formula  symmetry  system  experiment  functional  remark  result
Fe2BaC2  I4/mmm  -  -  r2SCAN  -  electric field gradient (EFG) Vzz at barium nuclei -21.1 ×10²¹ V/m²; barium electric field gradient (EFG) asymmetry parameter 0.00; magnitude of the Ba quadrupole coupling constant 121 MHz; highest Ba NQR frequency 60.3 MHz; electric field gradient (EFG) Vzz at iron nuclei 6.03 ×10²¹ V/m²; iron electric field gradient (EFG) asymmetry parameter 0.00
monolayer PdS2 on Ag(110)  -  -  -  r2SCAN+rVV10  -  unrelaxed interfacial cleavage energy 0.827 J m⁻²; interlayer distance 2.31 angstrom; work function Φ of the contact 4.23 eV; VL shift on addition of the two-dimensional layer 0.198 eV
Sc2Te1.875S1.125  Fddd  random alloy  -  HSE06  -  computed band gap with SOC 0.61 eV; computed Eg bowing factor 1.19 eV; bowing parameter b (with SOC) 1.27 eV
Bi2TaYO8  Imm2  -  -  HSE06  -  computed E_gap 1.4 eV
RuMnAs2  Pmn2_1  -  -  r2SCAN  -  Mn 3d electron count per atom (filled states) 5.6; occupied Mn 3d band center relative to the Fermi level -3.26 eV; Ru 4d electron count per atom (filled states) 7.4; occupied Ru 4d band center relative to the Fermi level -2.77 eV; As 4s electron count per atom (filled states) 1.6; occupied As 4s band center relative to the Fermi level -11.92 eV
BaSrSi4  Pnma  -  -  r2SCAN  -  vibrational Helmholtz free energy at 50 K 35 meV atom⁻¹; vibrational Helmholtz free energy at 100 K 30 meV atom⁻¹; vibrational Helmholtz free energy at 200 K 10 meV atom⁻¹; vibrational Helmholtz free energy at 298 K -21 meV atom⁻¹; vibrational Helmholtz free energy at 600 K -157 meV atom⁻¹; vibrational Helmholtz free energy at 1000 K -396 meV atom⁻¹
hexagonal Gd2O3  P-3m1  +3.6% shear strain between [11-20] and [1-100]  unstrained Gd2O3 (Ia-3): refractive index = 1.96  HSE06+BSE  doubtful  lowest direct exciton binding energy 0.731 eV; refractive index at λ = 589 nm from the Bethe–Salpeter equation 2.102
RhTaTe2  P2_1/c  -  -  r2SCAN+rVV10  -  electron affinity (EA) of a single layer 4.60 eV; vertical distance between the top and bottom atoms of a layer 4.83 angstrom; layer-to-layer distance in the crystal 7.56 angstrom; closest interlayer contact distance 3.90 angstrom
scandium iodide (ScI3)  R-3  biaxial ε∥ = +1.5%, (0001) plane  -  LDA  -  minimum optical phonon frequency ω_min at the Γ point (imaginary modes negative) 44.16 cm⁻¹
chalcopyrite copper gallium diselenide  I-42d  uniaxial [100] strain of +1.6%, laterally clamped  -  r2SCAN+D3(BJ)-ATM  -  strain energy 1.680 meV atom⁻¹; uniaxial stress (+ tensile, − compressive) 1.548 GPa
1T-niobium ditelluride  -  uniaxial [11-20] strain of +2.25%, laterally clamped  unstrained NbTe2 (C2/m): band gap = 0 eV (a metal, no gap)  rVV10  -  computed E_gap 0.0 eV
In2YCaTe4  P2/m  -  -  r2SCAN+rVV10  -  elastic stiffness constant C44 33.5 GPa; elastic stiffness constant C55 32.7 GPa; elastic stiffness constant C66 19.9 GPa; elastic stiffness constant C15 -10.5 GPa; elastic stiffness constant C25 9.9 GPa; elastic stiffness constant C35 0.4 GPa
MoAmN3  C2/c  -  -  r2SCAN  -  plasma frequency ωp 0.76 eV; vF,rms 0.97 ×10⁵ m/s; ρλ 90.1 ×10⁻¹⁶ Ω m²; lowest Drude plasma frequency 0.61 eV; largest intraband plasma frequency 0.85 eV; ρ0λ along the best axis 74.1 ×10⁻¹⁶ Ω m²
Sc2RuZn2  I4/mmm  -  -  r2SCAN  metallic, and in good metals electrons carry most of the heat  Pugh's ductility index (B/G) 1.92; longitudinal speed of sound 5.22 km/s; speed of sound (transverse waves) 2.89 km/s; vm 3.22 km/s; ΘD 374 K; minimum lattice thermal conductivity 0.93 W m-1 K-1
chalcopyrite magnesium germanium phosphide  -  -  MgGeP2 (sphalerite, F-43m): band gap = 2.0 eV  evGW0 from r2SCAN  -  minimum direct band gap (evGW0) 2.39 eV
CdHgSe2  Pmn2_1  -  -  GW (G₀W₀@HSE06)  -  computed smallest valence-to-conduction band separation at the same k-point 0.84 eV; quasiparticle weight at the valence band maximum 0.73; QP weight at the CBM 0.76; computed band gap with SOC 0.76 eV; computed lowest direct bandgap including spin-orbit interaction 0.76 eV
BiAgP2Se6  R-3  I at the Se position (I_{Se}), site (0.0, 0.37, 0.63), multiplicity 18, Wyckoff letter f  -  r2SCAN+rVV10 with HSE06 band edges  further charges may be stable  zero-phonon line (ZPL) for hole capture at q = -1 1.06 eV; lattice relaxation energy for hole capture by the -1 charge state 0.46 eV; ⟨ħω⟩ (h⁺ capture, initial q = -1) 14 meV; Huang–Rhys factor S (lower bound, hole capture, q = -1) 32.4; classical hole capture barrier (q = -1) 0.20 eV; emission maximum assuming radiative hole capture by a center of charge -1 0.60 eV
AgPt2Ca2  Immm  -  -  r2SCAN  -  σ_abs/V for a small spherical nanoparticle in water at λ = 400–700 nm 18 μm²/μm³; σ_abs/V for a small spherical nanoparticle in water at λ = 700–1350 nm 9.4 μm²/μm³
SnMgCl6  R-3  -  -  PBEsol  -  minimum optical phonon frequency ω_min at the Γ point (imaginary modes negative) 84.83 cm⁻¹; mean clamped-ion dielectric constant 3.835; static refractive index n(0) averaged over directions 1.958
Al2CuAgTe4  I-4  -  -  r2SCAN+rVV10  -  modulus of rigidity 21.5 GPa; elastic modulus (E) 57.0 GPa; Poisson ratio 0.33; calculated density 5.34 g/cc; hydrostatic bulk modulus 54.4 GPa; universal anisotropy index (5G_V/GR + KV/KR − 6) 0.71
B5P3AsSb  R3m  -  -  PET-OMat-S (machine-learned potential)  -  elastic stiffness coefficient c44 106.1 GPa; νH 0.159; empirical-model Hv 17.66 GPa; longitudinal sound velocity vl (polycrystalline) 8.259 km/s; shear sound speed (polycrystalline) 5.258 km/s; θD from elastic constants 722.9 K
Ga2Cu2TeS3  C2  -  -  r2SCAN  -  fixed-lattice dE_VBM/dT at 300 K -0.01 meV/K; fixed-lattice zero-point renormalisation of the valence band edge 14 meV; valence band edge shift at 300 K (fixed lattice) 8 meV
TiCu4TeSe3  R3m  -  -  r2SCANh  -  computed E_gap 0.6 eV
ZrRh2  Pnma  -  -  r2SCAN  -  unscreened Drude ħω_p 2.47 eV; minimum principal-axis bare plasma energy ħω_p,min 2.16 eV; energy of the lowest-lying plasmon 10.33 eV; solar absorptance of an opaque sample 42 %; luminous transmittance of a 10 nm thick film 20 %; spectral extent of optical hyperbolicity 0.00 eV
ScLuS2Br2  Pmm2  -  -  r2SCAN+rVV10 shifted to the HSE06 gap  -  zero-frequency electronic refractive index 2.20; clamped-ion dielectric permittivity ε(∞) 4.86; refractive index at 589 nm 2.31; birefringence in the long-wavelength limit 0.140; birefringence Δn at 589 nm 0.197; Abbe value 14
lanthanum monogermanide (LaGe)  Cmcm  -  -  r2SCAN  -  optical dielectric constant (real part, 633 nm) 6.0; Im(ε) at 633 nm 16
LaP5  P21/m  -  -  r2SCAN shifted to the HSE06 gap  -  computed absorption onset energy minus bandgap 0.93 eV; optical absorption edge at 10 μm⁻¹ (direct transitions only) 2.16 eV; direct absorption coefficient at 589 nm 8.5 per μm; ideal solar cell efficiency η (thickness L = 0.5 μm, direct absorption) 5.2 %
GaNiZr  P-62m  -  -  r2SCAN  -  B0 154 GPa
Ti3CoC  Cmcm  -  -  r2SCAN  -  elastic stiffness constant C11 316 GPa; elastic stiffness constant C12 112 GPa; elastic stiffness constant C13 96.1 GPa; elastic stiffness constant C22 256 GPa; elastic stiffness constant C23 115 GPa; elastic stiffness constant C33 319 GPa
PtSiSb2  Pca2_1  spin-unpolarized  -  r2SCAN+rVV10  -  calculated density 8.87 g/cc; cohesion energy 4.50 eV/atom; DOS(EF) 0.049 per eV per atom
SmPS  Pnma  absolute temperature 600 K  -  r2SCAN  -  phononic part of the thermal conductivity for heat flow along the crystallographic a axis 3.2 W m-1 K-1; b-axis lattice thermal conductivity 4.1 W m-1 K-1; phonon thermal conductivity parallel to c 1.7 W m-1 K-1
W2N3  Cm  (021) surface  -  r2SCAN  -  surface formation energy 2.5 J m⁻²